We ran r2SCAN+rVV10 on C₇H₁₇EuO₁₁ (space group P-1) and found that its energy above hull is 60 meV/atom, its cohesive energy is 4.54 eV/atom and its density is 2.31 g/cm³.
When Mn2GaSi (space group P4/mmm) is calculated with PBEsol+DMFT, the theoretical band gap is 0.0 eV.
When Zr₃BrCl₇ (space group P3m1) is calculated with r2SCAN+rVV10, the electron mass (in the ab plane) is 3.7 m_e.
When LiCrN2 (space group Pna21) is calculated with r²SCAN, the field gradient Vzz (Li) is -0.05 ×10²¹ V/m², the field gradient's asymmetry (Li) is 0.55, the quadrupole coupling size (Li) is 0.051 MHz, the highest NQR line (Li) is 0.027 MHz, the field gradient Vzz (Cr) is 1.50 ×10²¹ V/m² and the field gradient's asymmetry (Cr) is 0.45.
When LiTl₂TiCl₆ (space group C2/m) is calculated with r2SCAN+U+rVV10, the energy above hull is 0.0 meV/atom, the density is 4.62 g/cm³ and the formation energy with spin-orbit coupling is -1.626 eV/atom.
We ran r²SCAN on In-site Sn adjacent to the In vacancy (Sn_In–V_In) in c-indium(III) oxide (remark: the host may rearrange around Sn_In–v_In(+2); the host may rearrange around v_In(+1)) and found that its binding energy (positive if they attract) (Sn_In(+1) + v_In(+1) → Sn_In–v_In(+2)) is 0.09 eV.
When orthorhombic rhodium silicide is calculated with r²SCAN, the density is 7.953 g/cm³, the mean distance to the nearest neighbour is 2.410 Å, the lattice constant a is 5.545 Å, the lattice constant b is 3.091 Å, the lattice constant c is 6.384 Å and the mean distance from Rh to its 6 nearest neighbours is 2.455 Å. As measured, it has a density of 8.071 g/cm³ (MnP type, X-ray density) and a = 5.553 Å (powder, on the paper's own axes).
When Sc3IrZn (space group Cmcm) is calculated with r²SCAN, the field gradient Vzz (Zn) is -0.15 ×10²¹ V/m², the field gradient's asymmetry (Zn) is 0.40, the quadrupole coupling size (Zn) is 0.437 MHz and the highest NQR line (Zn) is 0.127 MHz.